compound  symmetry  case  theory  remark  result  expt.
hexagonal Ga3Pt2Y  P6/mmm  -  r2SCAN  -  Im ε_inter at ħω = 3 eV 10; Im ε_inter at ħω = 5 eV 9.7  -
orthorhombic C5H7CdCl2NO2  P212121  -  r2SCAN+rVV10  -  atomic volume 12.1 Å3/atom  volume 12.53 Å³/atom (268 K, diffraction)
rhombohedral In4CdP4S  R3m  -  r2SCAN + spin-orbit coupling  The undoped crystal's own electrons and holes change the coefficient by 10 μV/K or more up to 10¹⁸ per cm³ at 900 K, and the second set's often at heavier doping and lower temperature too. Those values hang on the gap, and on giving electrons and holes the same relaxation time. r2SCAN usually makes a gap too narrow. HSE06 gives these bands a gap of 1.28 eV  undoped electrical conductivity over relaxation time along the a axis at 600 K 0.00045 ×10¹⁸ per Ω m s; undoped electrical conductivity over relaxation time along the a axis at 900 K 0.016 ×10¹⁸ per Ω m s; c-axis electrical conductivity per relaxation time σ/τ of the undoped material at 600 K 0.00037 ×10¹⁸ per Ω m s; c-axis electrical conductivity per relaxation time σ/τ of the undoped material at 900 K 0.013 ×10¹⁸ per Ω m s  -
orthorhombic InCa2NaF8  Pmmm  -  r2SCAN  -  electron effective mass along a 0.65 m_0; effective electron mass in the b direction 0.69 m_0; electron effective mass along c 1.1 m_0  -
triclinic Fe10O11  P-1  -  r2SCAN+U  -  ΔE_hull 41 meV atom⁻¹; density ρ 5.57 g/cm³  -
Ta6MnRu  I4/mmm  -  r2SCAN  -  bulk modulus B 231 GPa  -
monoclinic RuHoSr2O6  P21/c  -  r2SCAN and HSE06  -  largest ω_LO among the polar modes 734 1/cm  -
monoclinic ZrScCa2O6  P21/c  -  r2SCAN  -  calculated energy band gap 0.00 eV  -
orthorhombic V4MgO10  Amm2  -  r2SCAN+U  -  ΔH_f -2.45 eV atom⁻¹  -
monoclinic Ag5Te2Se2  C2/m  -  r2SCAN+rVV10  -  Im ε_inter at ħω = 0.5 eV 25; Im ε_inter at ħω = 0.75 eV 11; Im ε_inter at ħω = 1 eV 11; Im ε_inter at ħω = 1.25 eV 12; Im ε_inter at ħω = 1.5 eV 11; Im ε_inter at ħω = 2 eV 8.4  -
monoclinic Ag2CeRb2Se4  C2/m  -  r2SCAN+rVV10 shifted to the HSE06 gap  -  calculated onset energy in excess of the band gap E_g 0.32 eV; absorption threshold for vertical transitions at α = 10 μm⁻¹ 2.02 eV; α_dir(589 nm) 15 per μm; theoretical maximum power conversion efficiency of a 0.5 μm thick solar cell from direct absorption 20.1 %  -
tetragonal ZnRhSrSi2  I-4m2  -  r2SCAN  -  shear modulus 51.8 GPa; elastic modulus (E) 132 GPa; Poisson's coefficient ν 0.27; density ρ 5.74 g/cm³; incompressibility K 97.1 GPa; universal anisotropic index 0.30  -
tetragonal Zn2NbTi  P4/mmm  under uniaxial strain of +1% in the [100] direction  HSE12  -  electronic density of states near the Fermi level (within about 0.2 eV) 0.419 states/eV per atom; Fermi velocity averaged over the Fermi surface 5.756 10⁵ m/s; E_strain 0.674 meV atom⁻¹; uniaxial tensile stress (negative in compression) 1.523 GPa  -
monoclinic Zn2Cd2Se3Te  C2  under biaxial strain of -1% in the (001) plane  mBEEF  -  calculated energy band gap 1.44 eV  -
cubic Au3BaSi  Pm-3m  -  HSE06  doubtful: the k-mesh, or the interpolation on it, may be too coarse  electronic density of states near the Fermi level (within about 0.2 eV) 0.328 states/eV per atom  -
tetragonal calcium dioxide  I4/mmm  -  r2SCAN  -  Δa/a (%) per 1% ΔV/V 0.13; Δc/c (%) per 1% ΔV/V 0.75  -